DFT results

r2SCAN predicts that the (11-20) surface of Hf9W4Se (P63/mmc) has a WF of 3.34 eV.
PBEsol predicts that the (211) surface of beta-Ti3Au (Pm-3n) has a WF of 3.89 eV.
LDA predicts that TiPdZn2 (110) (F-43m) (d_slab = 10.8 Å) has a WF of 4.58 eV.
r2SCAN predicts that Cu7Si (110) (Fm-3m) (terminated by Cu3Si over 4 Cu) has a WF of 4.43 eV.
r2SCAN predicts that BaSc2OsGe (001) (P4/nmm) has a WF of 1.79 eV.
r2SCAN predicts that Sc2RuInC (001) (P4/mmm) (terminated by RuIn over Sc2C) has a WF of 4.03 eV.
r2SCAN predicts that Ni3Cu (001) (C2/m) (terminated by Cu over Ni) has a WF of 4.58 eV.
r2SCAN predicts that Mn2Fe2Co (11-20) (R3m) has a WF of 4.55 eV.
PBEsol predicts that IrPdGe2 (100) (Pmn2_1) (d_slab = 5.4 Å) has a WF of 4.72 eV.
r2SCAN predicts that LiGe (100) (I4_1/a) (terminated by Li over Ge, Li and Ge) has a WF of 3.66 eV.
N12 gives ScInTe2 (11-20) (R-3m) (d_slab = 10.4 Å) (remark: doubtful) a WF of 3.59 eV.
HSE06 gives a B atom occupying a C lattice site in a sheet of Sc4C2F3 (1-in-8 replacement) (remark: doubtful) a WF of 3.40 eV.
r2SCAN gives the (101) surface of SrAl4 (I4/mmm) (ending in Al over Al and Al) a WF of 4.45 eV. As measured, SrAl4 (body-centred tetragonal, I4/mmm) has a work function of 3.05 eV (film, (001) face, UPS secondary electron cutoff).
r2SCAN predicts that Y2Ru4IrB4 (001) (Fmmm) (terminated by 2 B over Y) has a WF of 3.42 eV.
HSE06 predicts that V3CrMn (001) (Cmcm) (d_slab = 4.0 Å) has a WF of 4.75 eV.
r2SCAN gives Dy5Ga2Sn9 (118) (Immm) a WF of 3.80 eV.
r2SCAN gives the (101) surface of Sr5In3 (I4/mcm) (ending in half a plane of Sr over Sr and In) a WF of 2.56 eV.
r2SCAN predicts that OsAl (211) (Pm-3m) has a WF of 4.99 eV.
r2SCAN predicts that a (111)-oriented surface of awaruite (FeNi3) has a WF of 5.05 eV.
r²SCAN+rVV10 gives the (001) surface of Y7Ge6Se20 (P2/m) a WF of 6.47 eV.
HSE06 gives Ru6Pt (100) (C2/m) (d_slab = 8.8 Å) a WF of 4.64 eV.
r2SCAN predicts that HoAl3 (100) (Pm-3m) (terminated by HoAl over 2 Al) has a WF of 3.30 eV.
r2SCAN gives Heusler Ni2HfGa (100) (terminated by a half layer of Ni over HfGa) a WF of 4.30 eV.
r2SCAN gives the (021) surface of Ir2Zn2B (Cmcm) (ending in Zn over Zn and IrZn) a WF of 4.63 eV.